First-principles data

Formula  Space group  System  lab value  Theory  Remark  Result
Ba4SbICl4  Cm  +0.5% uniaxial strain along [010]  -  DFT-PBEsol  -  lowest zone-center optical phonon frequency (negative if imaginary) 38.31 1/cm; average high-frequency dielectric constant 4.359; static refractive index n(0) averaged over directions 2.088
AgAuCl4  C2/c  under biaxial strain of -1% in the (001) plane  -  HSE06+D3(BJ)  -  lowest zone-center optical phonon frequency (negative if imaginary) 27.81 1/cm
Au7InAl2  I4/mmm  -  -  DFT-r2SCAN  -  incompressibility 122 GPa
chalcopyrite MgSiAs2  -  under biaxial strain of -3% in the (001) plane  -  SevenNet-l3i5+D3(BJ) (machine-learned potential)  -  lowest zone-center optical phonon frequency (negative if imaginary) 54.58 1/cm
V3W3Si2  R32  -  -  r²SCAN, with independent particles  -  193 nm k value of the film 2.21; refractive index n of the film at 193 nm 1.89
Cu3Au-type NbIr3  -  +2.25% biaxial strain in (001), no Poisson relaxation  -  DFT-r2SCAN  doubtful: differences from other cells or methods may come from unequal k-meshes, smearings or other settings  lowest zone-center optical phonon frequency (negative if imaginary) 113.3 1/cm
hexagonal La2O3  P-3m1  V_La-Zr_La complex  -  DFT-HSE06  the host may rearrange around Zr_La–v_La(0); the host may rearrange around v_La(-1)  binding energy Eb (Zr_La⁺ + V_La⁻ → (Zr_La–V_La)⁰, energy released on pairing) 0.93 eV
Cu2HgSnSeS3  Cm  La_Hg center  -  r²SCAN with HSE06 band edges  -  (+/0) level relative to the valence band maximum 0.61 eV; donor ionization energy (+/0) 0.01 eV
Bi2Te3  C2/m  -  -  HSE06 + SOC  -  undoped Seebeck coefficient along the best-conducting direction at 300 K -87 μV K⁻¹; undoped Seebeck coefficient along the best-conducting direction at 600 K -111 μV K⁻¹; undoped Seebeck coefficient along the best-conducting direction at 900 K -104 μV K⁻¹; undoped Seebeck coefficient along the second-best conducting direction at 300 K -111 μV K⁻¹; undoped Seebeck coefficient along the second-best conducting direction at 600 K -32 μV K⁻¹; undoped Seebeck coefficient along the second-best conducting direction at 900 K 10 μV K⁻¹
KScIn2Br6  R3  Cd_In center (site 2 of 2), substituted fraction x = 1/6  -  DFT-r2SCAN  -  net spin magnetisation per cell 1 Bohr magnetons; maximum spin magnetic moment on a single atom 0.317 Bohr magnetons
Ca2SnO4  Pbam  V_O center, on the 4g position, fractional coordinates 0.23, 0.05, 0  -  DFT-HSE06  further charges may be stable  (2+/+) level relative to the valence band maximum 2.98 eV; (2+/+) level's depth below the conduction band minimum 1.55 eV; (+/0) level relative to the valence band maximum 3.17 eV; donor ionization energy (+/0) 1.37 eV
SrTe  P6_3/mmc  -  SrTe (Fm-3m): smallest direct gap = 3.6 eV (optical spectroscopy)  r²SCANh  -  calculated minimum direct band gap 3.041 eV